First-principles data

| compound | space group | case | functional | remark | result | expt. |
|---|---|---|---|---|---|---|
| Sr2PI | R-3m | - | HSE06@PBE | - | calculated band gap 2.30 eV | - |
| half-Heusler LiAlSi(211) surface | - | - | r2SCAN+rVV10 | may be polar | specific surface energy 1.30 J/m^2 | - |
| fcc gold | - | - | r2SCAN | - | electron-phonon coupling strength λ 0.206; electron mean free path λ (300 K) 30.72 nm | electron–phonon coupling constant = 0.13 (femtosecond pump-probe reflectivity) |
| YIn2Cu3O6 | C2/m | - | LDA | - | average electron effective mass 0.62 mₑ | - |
| MgInAlO4(11-20) surface | R3m | t_film = 8.2 Å | PBE | doubtful: it includes the strain energy of another functional's geometry | specific surface energy 1.15 J/m^2 | - |
| wurtzite aluminium nitride | P6_3mc | C replacing N (C(N)) | the study of a defect (r2SCAN, against HSE06's band edges) | - | photon energy ħω_max at the maximum of the defect emission band 3.07 eV; defect capture barrier E_b (classical) 3.67 eV | - |
| Hf3O4F4 | Cmmm | - | PBE0 | - | calculated direct gap E_g^dir 6.93 eV; mass per unit volume 7.50 g cm⁻³; energy relative to competing phases 3 meV/atom | - |
| Ni2AlSi | Fm-3m | - | r2SCAN | - | electron-phonon resistivity at 300 K 9.5 μΩ-cm | - |
| GaAlSb2 | P-4m2 | -1.2% isotropic strain within the (001) plane | r2SCAN | - | calculated direct band gap 0.918 eV | - |
| NaLuBiI | P4/mmm | - | r2SCAN+rVV10 | doubtful: the gap is so narrow that the bands may be inverted | harmonic average of the effective mass of holes over crystal directions 0.058 mₑ | - |
| marcasite-type iron diselenide | Pnnm | +1% uniaxial strain parallel to [001] | PBEsol | - | average volume per atom 16.0 Å^3/atom | unstrained FeSe2 (Pnnm): volume = 16.58 Å³/atom (diffraction) |
| TaFe2 | Fd-3m | - | r2SCAN | - | mass per unit volume 12.07 g cm⁻³; energy relative to competing phases -6 meV/atom; cohesion energy 5.84 eV per atom; Fermi-level density of states 1.00 per eV per atom | - |